Calculated properties

PBEsol run on diamond cubic Sn, uniaxial strain ε = -1% along [110] finished: atomic volume = 35 Å^3/atom [observed: unstrained Sn (Fd-3m): volume = 34.19 Å³/atom (diffraction)]
PBEsol run on MgCo8Ru3 intermetallic [P-3m1] finished: atomic volume = 12 Å^3/atom
PET-OMAD-S (machine-learned potential) run on La3Au2 intermetallic [R-3c] finished: atomic volume = 29 Å^3/atom
r2SCAN run on Li4AgCu intermetallic [Amm2] finished: atomic volume = 15 Å^3/atom
r2SCAN+D3(BJ) run on Bi3SbSSeTe4 [Cm] finished: atomic volume = 32 Å^3/atom
r2SCAN run on Na2Sr2Nb6W3Te3O36 [P-3m1] finished: atomic volume = 14 Å^3/atom
HSE06 run on GaAl3P2As2 [C2] finished: atomic volume = 22 Å^3/atom
PBEsol run on InGa3P2Sb2 [P3m1], +3% (0001) biaxial strain finished: atomic volume = 27 Å^3/atom
PET-OMat-S (machine-learned potential) run on Sc2MnPt9 intermetallic [P4/mmm] finished: atomic volume = 16 Å^3/atom
r2SCAN run on Mg4TeSe3 [P-43m] finished: atomic volume = 28 Å^3/atom
r2SCAN run on MgZn4SSe4 [I-4m2], uniaxial strain ε = +1% along [001] finished: atomic volume = 23 Å^3/atom
PET-OMat-S (machine-learned potential) run on half-Heusler HfPtPb finished: atomic volume = 23 Å^3/atom
PET-OMat-S (machine-learned potential) run on CaLaNO [R3m] finished: atomic volume = 17 Å^3/atom
PBEsol run on GdPt2In intermetallic [P63/mmc] finished: atomic volume = 20 Å^3/atom
PBEsol+D3(BJ) run on CuGa2AsS2 [I-4m2], uniaxial strain ε = -1% along [100] finished: atomic volume = 19 Å^3/atom
r2SCAN run on AlHf4N3 [P63/mmc] finished: atomic volume = 14 Å^3/atom